First-principles data

Pb4Ga4GeS12 in P-42_1c, based on the r2SCAN crystal structure by TASK -> calculated band gap 3.43 eV [measured: band gap = 2.35 eV (optical spectrum)]
TeO2 in Fdd2 by HSEsol -> calculated band gap 4.36 eV [measured: TeO2 (P41212): optical gap = 3.69 eV (from a Tauc plot for an indirect gap, at room temperature, by diffuse reflectance, on a powder)]
LaNiPuO6 in P-31c by HSE06 hybrid DFT -> calculated band gap 2.71 eV
InAl2SbAs2 in Immm by HSE06 hybrid DFT -> calculated band gap 0.00 eV